Computed values

formula	space group	system	functional	average volume per atom [A^3/atom]	expt.
RbBaPSe4	P21/m, monoclinic	-	r2SCAN+rVV10	31.4	-
LuFeC2	P4/nmm, tetragonal	-	DFT (PBEsol)	10.5	-
Ca10V6O25	P-6	-	r2SCAN meta-GGA	14.3	-
rock-salt YTe	-	-	DFT-LDA	27.4	volume = 28.57 Å³/atom (diffraction)
Hf2TiOs	P4/mmm, tetragonal	-	SevenNet-l3i5 (machine-learned potential)	18.4	-
BaCaAg2SeTeF2	Imm2, orthorhombic	-	DFT (PBEsol)	21.1	-
La4Zn2In	R-3m, rhombohedral	-	r2SCAN+SOC	29.8	-
GeP3	R-3m	-	r2SCAN+D4	17.7	volume = 17.81 Å³/atom (diffraction)
PdCuIn4	P4/mmm, tetragonal	-	r2SCAN meta-GGA	21.3	-
ordered In0.25Al0.75N	Pm, monoclinic	-	DFT (PBEsol)	11.6	-
(GaxB1−x)2Se3 (x = 0.75)	Cc, monoclinic	randomly substituted solid solution	r2SCAN meta-GGA	23.1	-
rock-salt NbC	Fm-3m	-	HSE06 hybrid DFT	11.0	volume = 11.16 Å³/atom (diffraction)
PtAl3	P-3m1, trigonal	-	revTPSS	15.5	-
NiBSb2	Cmmm, orthorhombic	-	r2SCAN+rVV10	18.8	-
CrCoIrPdPtZn3	P4/nmm	-	r2SCAN meta-GGA	13.3	-
NdBi(PO4)2	I-4m2, tetragonal	-	r2SCAN meta-GGA	13.1	-